Calculated properties

* Cs₂(HF₂)Br [P4/mmm, #123]: r2SCAN+rVV10 theoretical E_g^dir 4.56 eV
* rutile osmium dioxide: GGA-PBEsol (remark: without LO-TO splitting) highest-frequency Γ mode without LO–TO splitting 740 cm⁻¹; vs lab value: highest zone-centre phonon = 725 cm⁻¹ (single crystal, 295 K, Raman)